DFT results

wurtzite ZnS in P63mc | PBE | average volume per atom: 20.2 Å3/atom [measured: volume 19.81 Å³/atom (diffraction)]
MgCoB<sub>2</sub>O<sub>5</sub> in P-1, No. 2 | r2SCAN+U | average volume per atom: 9.6 Å3/atom
Ti<sub>2</sub>WZn in Fm-3m, No. 225 | r2SCAN | average volume per atom: 15.5 Å3/atom
Sc<sub>5</sub>SnSe<sub>4</sub> in I4/m, No. 87 | r2SCAN | average volume per atom: 21.4 Å3/atom
Ti<sub>2</sub>WGa in P4/mmm, No. 123 | r2SCAN | average volume per atom: 15.8 Å3/atom
Mn<sub>2</sub>SiO<sub>6</sub> in Pnnm, No. 58 | r2SCAN+U | average volume per atom: 8.8 Å3/atom
Ba<sub>3</sub>MgTe<sub>2</sub>O<sub>9</sub> in P-3m1, No. 164 | r2SCAN | average volume per atom: 14.3 Å3/atom
Co<sub>2</sub>Si in P-62m, No. 189 | BEEF-vdW | average volume per atom: 11.3 Å3/atom [measured: Co2Si (Pnma): volume 10.89 Å³/atom (diffraction)]
3R-NbS<sub>2</sub>, pressure: 2 GPa | vdW-DF-cx | average volume per atom: 18.2 Å3/atom
Sc<sub>5</sub>Zr<sub>5</sub>Sb<sub>6</sub> in Amm2, No. 38 | r2SCAN | average volume per atom: 22.8 Å3/atom
Fr2ThBr6 in Fm-3m | r2SCAN+rVV10 | average volume per atom: 38.9 Å3/atom
LiFeO<sub>2</sub> in Cmc2<sub>1</sub>, No. 36 | HSE06 | average volume per atom: 9.2 Å3/atom
Fe<sub>2</sub>Pt<sub>2</sub>PdMn<sub>3</sub> in C2/m, No. 12 | PBEsol | average volume per atom: 13.3 Å3/atom
Ba<sub>13</sub>GeO<sub>14</sub> in P2<sub>1</sub>/m, No. 11 | r2SCAN | average volume per atom: 21.2 Å3/atom
CoMnN<sub>2</sub> in I-42d, No. 122 | r2SCAN | average volume per atom: 10.2 Å3/atom
CaY<sub>2</sub>O<sub>4</sub> in Pnma, No. 62 | r2SCAN | average volume per atom: 13.8 Å3/atom